formula  symmetry  system  theory  remark  result  lab value
scheelite lithium gadolinium tetrafluoride  -  -  optB88-vdW  -  calculated least direct gap 4.95 eV  -
Cs1 Lu1 O2  R-3m  -  MACE-MPA-0 (machine-learned potential)  -  shear modulus (Hill average) 50.79 GPa; Young's modulus (Hill average) 127.9 GPa; elastic constant C11 190.3 GPa; elastic constant C12 55.48 GPa; elastic constant C13 36.15 GPa; elastic constant C33 166.4 GPa  -
NaPb2ScO6  R3  -  r2SCAN meta-GGA  -  distance to the next valence band 0.00 eV  -
SnV5(PO4)6  P1  -  r²SCAN+U  -  net spin moment (with spin-orbit coupling) 3.00 μB per formula unit  -
UCm3O7  Cmcm  -  r²SCAN+U  -  nearest neighbours (U–O) 2.12 Å; nearest neighbours (Cm–O) 2.30 Å  -
Pb1 S3(001) surface  P2_1/m  Pb termination above S, from the bulk band edges  r²SCAN+rVV10  -  surface electron affinity 4.01 eV  -
disilver dichromate  P-1  -  r²SCAN+SOC  -  valence spin splitting 0.00 meV; valence spin splitting coefficient α 0.00 eV Å; conduction spin splitting 0.00 meV; conduction spin splitting coefficient α 0.00 eV Å  -
Ni2 O6 Sb1 Y1  R3  absolute temperature 300 K  r²SCAN+U  -  frequency below which heat is carried (50%) 66 cm-1; frequency below which heat is carried (90%) 135 cm-1  -
Al2O3  -  N migration by the vacancy mechanism, θ-phase, on O's site, paired with a vacancy of O, charge +1  CCSD(T) embedded in RPA+  r2SCAN's value in the smaller cell, where this and the later corrections are taken, differs from the larger cell's by 0.28 eV; this method missed its lab check  migration barrier (along [0 1 0]) 3.01 eV  -
alpha-elemental thallium  -  -  r²SCAN+D4  -  isotropic shear modulus 6.21 GPa; isotropic Young's modulus 17.6 GPa; isotropic Poisson's ratio 0.415; elastic constant C11 39.3 GPa; elastic constant C12 32.3 GPa; elastic constant C13 28.3 GPa  shear modulus 2.8 GPa (hexagonal), Young's modulus 7.9 GPa (hcp, 298 K), Poisson's ratio 0.46 (hcp), C11 41.9 GPa (α-Tl, hcp), C12 35.4 GPa (single crystal, 300 K), C13 29 GPa (single crystal, 300 K, ultrasonic pulse-echo)
ScIrPdZn  F-43m  -  r2SCAN meta-GGA  -  volume 15.3 Å³/atom  -
YbFCl  P4/nmm  at 12 GPa  Hartree-Fock  -  reflectance at 589 nm 4.898 %; refractive index at 589 nm 1.568; extinction coefficient at 589 nm 0.000; refractive index at 193 nm 1.609; extinction coefficient at 193 nm 0.000  -
CuCr5Se8  F-43m  -  r2SCAN meta-GGA  -  rms displacement along one axis at 298 K (Cu) 0.108 Å; rms displacement along one axis at 298 K (Cr) 0.093 Å; rms displacement along one axis at 298 K (Se) 0.095 Å  -
In2 Sn1 Y1(110) surface  P4/mmm  -  r²SCAN+rVV10  -  surface energy 0.89 J/m2  -
Co1 Mn5  Cmmm  -  DFT (PBEsol)  doubtful  formation energy -0.04 eV/atom  -
Ag8 Co1  I4/mmm  -  r2SCAN meta-GGA  not the ground state  density of states within about 0.2 eV of the Fermi level 0.285 states/eV per atom; spin polarisation near the Fermi level -13.63 %; shear modulus (Hill average) 32.79 GPa; Young's modulus (Hill average) 89.23 GPa; elastic constant C11 161.8 GPa; elastic constant C12 62.72 GPa  -
yttrium indate  P6_3/mmc  -  GW (G₀W₀@PBEsol)  -  calculated band gap 3.42 eV  YInO3 (P63cm): band gap 3.8 eV (powder, diffuse reflectance edge)
Bi4 Ca1 Ti3  Fmmm  -  r2SCAN meta-GGA  -  colour CIELAB (L*) 76; colour CIELAB (a*) 3; colour CIELAB (b*) 4; colour CIELAB (C*) 5  -
C7H12AgNO3S  C2  -  r²SCAN+rVV10  -  calculated layer band gap 3.62 eV  -
Cu4 Zn1 Zr5  P4/mmm  -  r2SCAN meta-GGA  -  width of hyperbolic range 0.00 eV; mean interband ε2 from 800 to 2500 nm 39  -
NdSe(100) (Fm-3m) deposited on ScF3(100) (Pm-3m)  -  -  r²SCAN+rVV10  this method failed a lab check: work of separation  work of separation 0.51 J/m²  -
F-43m BeSe(110) on P4mm BaTiO3(100)  -  -  r²SCAN+rVV10  -  work of separation 0.55 J/m²; shortest distance across 1.49 Å; interface dipole 0.54 eV  -
alacranite (As8S9)  P2/c  (001) slab  r²SCAN+rVV10  -  surface energy 0.19 J/m2  -
BiVO4(010) (C2/c) deposited on C(100) (Fd-3m)  -  -  r²SCAN+rVV10  -  work of separation 2.59 J/m²; shortest distance across 1.39 Å; interface dipole -0.69 eV  -
Ti1 V1 W6  P4/mmm  -  r2SCAN meta-GGA  -  absorption of a small sphere in water (400 to 700 nm) 12 μm²/μm³; absorption of a small sphere in water (700 to 1350 nm) 4.5 μm²/μm³  -
Ga1 O1 S1 Y3  P2_1/m  -  r2SCAN meta-GGA  -  interband ε2 (3 eV) 5.9; interband ε2 (5 eV) 4.8  -
Ba2SrF8  C2/m  -  r2SCAN meta-GGA  -  mean electron effective mass 11.00 m_e  -
Re2 S2 Se1 Te1  P-4m2  periodic 2/2 multilayer  PET-MAD-S 1.6 (machine-learned potential)  -  bulk modulus 87 GPa  -
iridarsenite (iridium diarsenide)  P2_1/c  -  ensemble Monte Carlo (on r²SCAN's valleys corrected by HSE06)  still rising where the simulation ends  maximum drift velocity of electrons 0.32 10⁷ cm/s  -
Si1 W1  P4/nmm  -  r2SCAN meta-GGA  -  superconducting temperature at other mu star (0.10) 0.00 K; superconducting temperature at other mu star (0.16) 0.00 K  -
ZrRh3(111) (Pm-3m) deposited on LaSb(100) (Fm-3m)  -  -  r²SCAN+rVV10  -  work of separation 2.54 J/m²; shortest distance across 2.58 Å; contact potential 0.678 eV  -
Sc5Pt4Al  P4/mmm  -  r2SCAN meta-GGA  -  field gradient Vzz (Al) -0.14 ×10²¹ V/m²; field gradient's asymmetry (Al) 0.00; quadrupole coupling size (Al) 0.504 MHz; highest NQR line (Al) 0.151 MHz  -